- hexagonal LaBr3 (space group P63/m): r2SCAN E_f -2.31 eV/atom; vs measured: formation enthalpy = -907.3 kJ/mol (powder, 298.15 K, solution calorimetry in HCl)
- orthorhombic InNi2Y2 (space group Immm): BEEF-vdW E_f -0.49 eV/atom